{"compound": "DyRu2Si2", "space_group": "I4/mmm", "method": "r²SCAN", "mass density [g/cm³]": 8.48, "decomposition energy ΔE_d (compound minus competing phases) [meV/atom]": -171, "N(E_F) [per eV per atom]": 0.42}
{"compound": "Ti₄Hf₂InBiO₁₆", "space_group": "#13", "method": "r²SCAN+rVV10", "mass density [g/cm³]": 7.06, "decomposition energy ΔE_d (compound minus competing phases) [meV/atom]": 30, "cohesive energy E_c [eV/atom]": 6.47}
{"compound": "a-(SnO₂)₀.₅₁₆(ZnO)₀.₄₀₉(Ga₂O₃)₀.₀₇₅", "method": "r²SCAN+rVV10", "remark": "a learned potential made the glass", "ρ [g/cm³]": 6.163, "tensile modulus [GPa]": 117, "mean number of nearest neighbours around a cation": 5.16, "average bond length [Å]": 2.023, "formation energy [eV/atom]": -1.74}
{"compound": "Ni₂LaSiN", "space_group": "#63", "method": "r²SCAN", "mass density [g/cm³]": 7.051, "average nearest-neighbor distance [Å]": 2.157, "lattice constant a [Å]": 3.639, "cell length b [Å]": 11.26, "lattice parameter c [Å]": 6.863, "Ni-site bond distance averaged over the first neighbor shell [Å]": 1.965}
{"compound": "In3P2As", "space_group": "P63mc", "method": "r²SCAN", "mass density [g/cm³]": 5.000, "average nearest-neighbor distance [Å]": 2.575, "lattice constant a [Å]": 4.215, "lattice parameter c [Å]": 20.78, "average In-site bond length (4 nearest neighbors) [Å]": 2.587}
{"compound": "SnGd₃O", "space_group": "#62", "method": "r²SCAN", "mass density [g/cm³]": 8.74, "decomposition energy ΔE_d (compound minus competing phases) [meV/atom]": 94, "cohesive energy E_c [eV/atom]": 5.23, "N(E_F) [per eV per atom]": 0.47}
{"compound": "SnOHBr", "space_group": "#62", "method": "r²SCAN+rVV10", "mass density [g/cm³]": 4.85, "decomposition energy ΔE_d (compound minus competing phases) [meV/atom]": 10, "cohesive energy E_c [eV/atom]": 3.61}
{"compound": "Zr₆N₅", "space_group": "#12", "method": "r²SCAN", "mass density [g/cm³]": 7.06, "decomposition energy ΔE_d (compound minus competing phases) [meV/atom]": 0, "cohesive energy E_c [eV/atom]": 7.08, "N(E_F) [per eV per atom]": 0.38}
{"compound": "Ag₂Au₅Hf", "space_group": "#69", "method": "GGA-PBEsol", "mass density [g/cm³]": 16.61, "average nearest-neighbor distance [Å]": 2.858, "avg. distance from Hf to its 12 NNs [Å]": 2.895}
{"compound": "OsN2", "space_group": "Pnnm", "experiment": "a = 4.102, b = 4.91, c = 2.714 Å (synchrotron powder XRD at ambient pressure, on the paper's own axes)", "method": "r²SCAN", "mass density [g/cm³]": 13.34, "average nearest-neighbor distance [Å]": 1.624, "lattice constant a [Å]": 4.115, "cell length b [Å]": 4.922, "lattice parameter c [Å]": 2.682, "avg. distance from Os to its 6 NNs [Å]": 2.080}
{"compound": "AcTe", "space_group": "#225", "method": "r²SCANh", "mass density [g/cm³]": 7.85, "decomposition energy ΔE_d (compound minus competing phases) [meV/atom]": -84}
{"compound": "La6ZnIn2", "space_group": "P-62m", "method": "r²SCAN", "mass density [g/cm³]": 6.40}
{"compound": "SnZr", "space_group": "#63", "method": "r²SCAN", "mass density [g/cm³]": 7.542, "average nearest-neighbor distance [Å]": 2.890, "lattice constant a [Å]": 4.075, "cell length b [Å]": 10.76, "lattice parameter c [Å]": 4.218, "average Sn-site bond length (9 nearest neighbors) [Å]": 3.015}
{"compound": "AlHfC", "space_group": "#1", "method": "r²SCAN", "mass density [g/cm³]": 8.63, "decomposition energy ΔE_d (compound minus competing phases) [meV/atom]": 36, "cohesive energy E_c [eV/atom]": 6.56, "N(E_F) [per eV per atom]": 0.12}
{"compound": "C15 LuFe2", "space_group": "Fd-3m", "method": "r²SCAN", "mass density [g/cm³]": 10.1}
{"compound": "SrGe", "space_group": "#62", "method": "r²SCAN", "mass density [g/cm³]": 4.65, "decomposition energy ΔE_d (compound minus competing phases) [meV/atom]": 15, "cohesive energy E_c [eV/atom]": 3.54, "N(E_F) [per eV per atom]": 0.23}